According to r²SCAN+rVV10, PuP2S6 in P42/m has a net magnetic moment of 0.0 μB/atom.
At the r2SCAN meta-GGA level, orthorhombic ZrAl₅ in Cmmm shows a formation energy of -0.3 eV/atom.
At the r²SCAN+rVV10 level, amorphous Se₀.₄₁Ge₀.₃₁As₀.₂₈ (remark: a learned potential made the glass) shows a harmonic heat capacity (100 K) of 0.220 J/(g K), a harmonic heat capacity (150 K) of 0.268 J/(g K), a harmonic heat capacity (200 K) of 0.291 J/(g K), a harmonic heat capacity (250 K) of 0.303 J/(g K), a harmonic heat capacity (300 K) of 0.311 J/(g K) and a harmonic heat capacity (400 K) of 0.318 J/(g K).
According to r2SCAN meta-GGA, triclinic CeHf₇O₁₆ in P1 (remark: signs depend on the cell's orientation) has a second-harmonic coefficient (d14) of 1.17 pm/V, a second-harmonic coefficient (d32) of -1.13 pm/V, a second-harmonic coefficient (d22) of -1.00 pm/V and a second-harmonic coefficient (d33) of 0.89 pm/V.
At the optB86b-vdW level, monoclinic ScSe₃ in P2₁/m shows a net magnetic moment of 0.0 μB/atom.
According to HSE12s, a (0001) slab of MoRu₂ (thickness ≈ 13 Å, Fe substituted for the outermost Ru) has a density of states within about 0.2 eV of the Fermi level of 0.586 states/eV per atom, a spin polarisation near the Fermi level of -4.83 % and a largest spin moment on one atom of 3.493 μB.
According to HSE06+D3(BJ), trigonal HfPt₂Se₃Te₃ in P31m has a calculated smallest direct gap of 0.990 eV.
At the r2SCAN meta-GGA level, tetragonal V₂WRu in P4/mmm shows an interband ε2 (3 eV) of 26 and an interband ε2 (5 eV) of 15.
Experiment gives MgTiO3 (R-3) a = 5.055, c = 13.899 Å (diffraction). At the vdW-DF2 level, ilmenite MgTiO₃ shows a lattice constant a of 5.150 Å and a lattice constant c of 14.199 Å.
According to r²SCAN+rVV10, cubic La₄GaSe₃ in Pm3̄m has a states at the Fermi level per eV per atom of its element (La 5d) of 0.38, a states at the Fermi level per eV per atom of its element (La 4f) of 0.077, a states at the Fermi level per eV per atom of its element (Ga 4s) of 0.003, a states at the Fermi level per eV per atom of its element (Ga 4p) of 0.25 and a states at the Fermi level per eV per atom of its element (Se 4p) of 0.027.
At the r²SCAN+SOC level, holes in CdZnS2 in Pna21 shows a highest power factor over relaxation time (with a coefficient of at least 100 microvolt per K, 300 K) of 11 ×10¹⁰ W/(m K² s).
According to r2SCAN meta-GGA, SrAsF5 in Pbcm has a mean on site force constant (Sr) of 107 N/m, a mean on site force constant (As) of 321 N/m and a mean on site force constant (F) of 104 N/m.
According to ensemble Monte Carlo (on r²SCAN's valleys corrected by HSE06), hexagonal GaAlSe₂ in P6̄m2 has a fall of the electrons' velocity between the field of its maximum and twice that field of 12 %, a maximum drift velocity of electrons of 0.67 10⁷ cm/s, a field at which electrons reach 90% of their maximum velocity of 140 kV/cm, an electron mobility along the field by Monte Carlo of 80 cm²/(V s), a mean energy of electrons at 20 kV/cm of 0.042 eV and a mean velocity of electrons over their first 50 nm at 20 kV/cm of 0.14 10⁷ cm/s.
At the r²SCAN+rVV10 level, monoclinic C₉H₇ClN₂S₂ in P2₁ shows a mean electron effective mass of 3.40 m_e.
According to r²SCAN+rVV10, Pbcn Mo2C(010) on P42/mnm GeO2(110) (remark: this method failed a lab check: work of separation) has a work of separation of 2.04 J/m².
According to HSE06+SOC, holes in zinc-blende InP in F-43m has a Seebeck coefficient at 600 K (doping 1e+18 per cm³) of 614 μV/K, a Seebeck coefficient at 600 K (doping 1e+19 per cm³) of 417 μV/K, a Seebeck coefficient at 600 K (doping 1e+20 per cm³) of 230 μV/K and a Seebeck coefficient at 600 K (doping 1e+21 per cm³) of 84 μV/K.